According to DFT-r2SCAN, La2CoBi4 (P-4m2) has a volume of 30 Å³ per atom.
According to r2SCAN+rVV10, a cubic HoRh(111)/rhombohedral barium orthovanadate (0001) junction (remark: this method failed a lab check: work of separation) has a work of separation of 0.863 J/m².
According to DFT-r2SCAN, Cu2Au5Zn5 (C2/m) has a mean Bader basin volume (Cu) of 11.9 Å³, a mean Bader basin volume (Au) of 19.4 Å³ and a mean Bader basin volume (Zn) of 11.8 Å³.
At the DFT-r2SCAN level, Cs2TlMg2F7 (I4/mmm) shows a volume of 16 Å³ per atom.
At the rev-vdW-DF2 level, YAgS2 (P-421m) shows a theoretical smallest direct gap of 1.237 eV.
At the DFT-r2SCAN level, Nb2RhAu (P4/mmm) shows a bulk modulus of 220 GPa.
According to r2SCAN+rVV10, MgCd2Te3 (Cc) has an elastic constant (C44) of 11.6 GPa, an elastic constant (C55) of 11.6 GPa, an elastic constant (C66) of 15.3 GPa, an elastic constant (C15) of 5.2 GPa, an elastic constant (C25) of -5.3 GPa and an elastic constant (C35) of -0.1 GPa.
At the r2SCAN with HSE06 band edges level, tantalum deposited on β-Ga2O3(100) (remark: this method failed its lab check) shows an electron barrier of 0.14 eV and a hole barrier of 4.05 eV.
According to DFT-r2SCAN, scheelite-type ScVO4 has a mean on site force constant (Sc) of 171 N/m, a mean on site force constant (V) of 670 N/m and a mean on site force constant (O) of 236 N/m.
According to r2SCAN+rVV10, Ba3Mg2Bi4 (C2/m) has a mean Bader basin volume (Ba) of 30.5 Å³, a mean Bader basin volume (Mg) of 9.0 Å³ and a mean Bader basin volume (Bi) of 55.6 Å³.
According to DFT-r2SCAN, Dy2HfS5 (Pnma) has a shear modulus of 51 GPa and a Young's modulus of 129 GPa.
According to DFT-r2SCAN, MgFeGe (Pnma) has a nearest neighbours (Fe–Ge) of 2.46 Å and a nearest neighbours (Mg–Ge) of 2.80 Å.
According to DFT-r2SCAN, Ba2(OH)2IBr (P3m1) has an electron mass (in the ab plane) of 0.43 m_e and an electron mass (along c) of 0.40 m_e.
According to DFT-r2SCAN, Hf6AuAs2 (P-62m) has a plasma frequency of 3.30 eV, a rms Fermi velocity of 4.09 ×10⁵ m/s, a resistivity times mean free path of 18.9 ×10⁻¹⁶ Ω m², a lowest plasma frequency of 1.93 eV, a highest plasma frequency of 5.02 eV and a resistivity times mean free path along best axis of 8.12 ×10⁻¹⁶ Ω m².
According to r2SCAN+rVV10, a cubic TiPtSn(100)/tetragonal cadmium silicon arsenide (101) junction has a work of separation of 1.32 J/m², a shortest distance across of 2.41 Å and an interface dipole of -0.278 eV.
According to DFT-r2SCAN, M-type LuTaO4 (C2/c) has a highest zone-centre vibration of the computed cell of 824.2 cm⁻¹.
At the DFT-r2SCAN level, CaNi3B2 (P6/mmm) shows a states at the Fermi level per eV per atom of its element (Ca 3d) of 0.098, a states at the Fermi level per eV per atom of its element (Ni 3d) of 0.52 and a states at the Fermi level per eV per atom of its element (B 2p) of 0.32.
At the DFT-PBEsol level, Cs3AuGe4 (Pmmn) (+1.2% biaxial strain in the (001) plane) shows a volume of 36 Å³ per atom. When unstrained Cs3AuGe4 (Pmmn) is measured, the volume is 35.69 Å³/atom (diffraction).
At the DFT-r2SCAN level, SrZr4(PO4)6 (R-3) (at 300 K) shows a median speed (heat carriers) of 2.0 km/s.
According to DFT-r2SCAN, Cu8Ge (I4/mmm) has a width of the hyperbolic range of photon energy of 0.00 eV, a chroma C* of 12, a lightness L* of 85.8, a redness a* of 6, a yellowness b* of 11 and a least plasma energy over polarisations of 6.99 eV.
At the MGGAC level, TiVO4 (I41md) (+2% uniaxial strain along [100]) shows a magnetic moment of 0.2 μB per atom.
At the r2SCAN+rVV10 level, RbAu2As (Cmcm) shows a nearest neighbours (Au–As) of 2.44 Å and a nearest neighbours (Rb–Au) of 3.48 Å.
According to DFT-r2SCAN, La6Sn2CO (Fm-3m) has a reflectance (450 nm) of 46 %, a reflectance (550 nm) of 46 %, a reflectance (633 nm) of 43 % and a reflectance (650 nm) of 42 %.
According to DFT-r2SCAN, ScHf2NiIr2Al3 (Amm2) has an interband ε2 (3 eV) of 15 and an interband ε2 (5 eV) of 11.